Within r2SCAN+U shifted to the HSE06 gap, CaCrP2O7 in P-1 is found to have a refractive index n for 589 nm light polarised at 22° to the c axis of 1.65, a RI at 589 nm (vibration direction 11° from a) of 1.67 and a refractive index n at 10° from [010] (λ = 589 nm) of 1.68.
Within HISS, beta-lithium gallium oxide (using the r²SCAN-relaxed structure) is found to have a calculated smallest direct gap of 6.07 eV. In the lab, LiGaO2 (Pna21) shows a band gap of 5.6 eV (powder, optical band gap).
Yb2FeC4 (ytterbium iron carbide) in Ibam was studied in DFT (r2SCAN), where its largest sphere-integrated spin magnetisation equals 2.19 μ_B.
Within hybrid DFT (HSE06), CsCdAsSe3 in P21/c is found to have a calculated smallest direct gap of 2.83 eV and a calculated band gap with SOC of 2.76 eV.